HSE06 predicts that Co2Mn3SiO10(OH)2 [P2/m] has a calculated minimum direct band gap of 1.90 eV.
GW (G0W0 from r2SCAN) predicts that Bi4MgS7 [Cm] has a calculated minimum direct band gap of 1.85 eV, a VBM quasiparticle weight Z of 0.75, a QP weight at the CBM of 0.79, a bandgap calculated with spin–orbit coupling (SOC) of 1.04 eV and a calculated SOC-corrected minimum direct gap of 1.06 eV.
HSE06 predicts that Ce3CI5 [P-1] has a calculated minimum direct band gap of 0.77 eV.
MS2 gives yttrium monoaluminate (YAlO3) [Pnma] a calculated minimum direct band gap of 6.06 eV.
HSE06+D3 predicts that CsSbS2 [P21/c] has a calculated minimum direct band gap of 2.83 eV, a bandgap calculated with spin–orbit coupling (SOC) of 2.64 eV, a calculated density of 4.31 g/cm3 and an energy relative to competing phases of 8 meV/atom.
HSE06 predicts that Be5Si2N6 [Pmm2] has a calculated minimum direct band gap of 4.46 eV, a calculated density of 3.11 g/cm3 and an energy relative to competing phases of 43 meV/atom.
HSE06 predicts that Ca2Al5F19 [P21/m] has a calculated minimum direct band gap of 9.30 eV.
r2SCAN+rVV10 gives C6H9NO7S [P-1] a calculated minimum direct band gap of 3.28 eV.
GW (G0W0 from r2SCAN) predicts that cadmium pyroborate (Cd2B2O5) [P-1] has a calculated minimum direct band gap of 5.15 eV, a VBM quasiparticle weight Z of 0.78, a QP weight at the CBM of 0.85, a bandgap calculated with spin–orbit coupling (SOC) of 5.12 eV and a calculated SOC-corrected minimum direct gap of 5.15 eV.
HSE06 predicts that barium yttrium tantalate (Ba2YTaO6) [I4/m] has a calculated minimum direct band gap of 5.08 eV, a bandgap calculated with spin–orbit coupling (SOC) of 5.02 eV and a calculated SOC-corrected minimum direct gap of 5.02 eV. In the lab, Ba2YTaO6 (Fm-3m) shows a band gap of 4.6 eV (powder, diffuse reflectance).
HSE06 gives Tl3Ti(AsO4)3 [P213] a calculated minimum direct band gap of 3.41 eV.
HSE06 predicts that GdTbO2Se [P3m1] (remark: 4f levels left out) has a calculated minimum direct band gap of 3.37 eV.
HSE06 predicts that Sr2MnSnO6 [Fm-3m] has a calculated minimum direct band gap of 2.20 eV and a bandgap calculated with spin–orbit coupling (SOC) of 2.07 eV.
HSE06 predicts that CuZnF4 [C2/c] has a calculated minimum direct band gap of 5.40 eV.
r2SCAN predicts that LiAcNH [P4/nmm] has a calculated minimum direct band gap of 1.32 eV and a bandgap calculated with spin–orbit coupling (SOC) of 0.70 eV.
r2SCAN+U predicts that FeSiP3O11 [R-3c] has a calculated minimum direct band gap of 3.26 eV.
r2SCAN predicts that K2MgSiO4 [Pca21] has a calculated minimum direct band gap of 4.90 eV.
GW (G0W0 from r2SCAN) gives BaB4S7 [Pmn21] a calculated minimum direct band gap of 4.27 eV, a VBM quasiparticle weight Z of 0.79, a QP weight at the CBM of 0.81, a bandgap calculated with spin–orbit coupling (SOC) of 4.26 eV and a calculated SOC-corrected minimum direct gap of 4.26 eV.
r2SCAN predicts that La3Y13O24 [C2] has a calculated minimum direct band gap of 4.35 eV.
HSE06 gives MgV2Te2O10 [P-1] a calculated minimum direct band gap of 3.33 eV, a bandgap calculated with spin–orbit coupling (SOC) of 3.16 eV and a calculated SOC-corrected minimum direct gap of 3.32 eV.
HSE06 gives C8H13NO2 [P21] a calculated minimum direct band gap of 5.27 eV and a bandgap calculated with spin–orbit coupling (SOC) of 5.15 eV.
HSE06 predicts that InAlSe3 [P61] has a calculated minimum direct band gap of 2.72 eV and a bandgap calculated with spin–orbit coupling (SOC) of 2.58 eV.
HSE06 predicts that oldhamite (calcium monosulfide) has a calculated minimum direct band gap of 4.32 eV, a calculated density of 2.59 g/cm3 and an energy relative to competing phases of -379 meV/atom. In experiments on CaS (Fm-3m), the smallest direct gap is 5.34 eV (NaCl structure, 2 K, at X) and the density is 2.56 g/cm³ (296.75 K).
HSE06 predicts that Rb2CrCl3F [Immm] has a calculated minimum direct band gap of 3.23 eV.
HSE06 gives NaLi2PSe4 [I-42m] a calculated minimum direct band gap of 2.38 eV and a bandgap calculated with spin–orbit coupling (SOC) of 2.34 eV.
HSE06 predicts that BaY2Mo4O16 [C2/c] has a calculated minimum direct band gap of 4.75 eV and a bandgap calculated with spin–orbit coupling (SOC) of 4.75 eV.
HSE06 gives Ca3Al2N4 [C2/c] a calculated minimum direct band gap of 3.76 eV, a calculated density of 3.21 g/cm3 and an energy relative to competing phases of 5 meV/atom. As measured, Ca3Al2N4 (monoclinic, second polymorph) has a density of 3.166 g/cm³ (single crystal, calculated from X-ray cell).
HSE06 predicts that K2ReBr2Cl4 [C2/m] has a calculated minimum direct band gap of 3.01 eV.
HSE06 predicts that RbK2CoO4 [I-42m] has a calculated minimum direct band gap of 2.40 eV.
r2SCAN gives LuSc3O6 [Pcca] a calculated minimum direct band gap of 4.39 eV.
HSE06 gives silicon diarsenide (SiAs2) [Pnma] a calculated minimum direct band gap of 1.78 eV and a bandgap calculated with spin–orbit coupling (SOC) of 1.77 eV.
HSE06 gives AuScSe2 [R-3m] a calculated minimum direct band gap of 2.35 eV and a bandgap calculated with spin–orbit coupling (SOC) of 1.46 eV.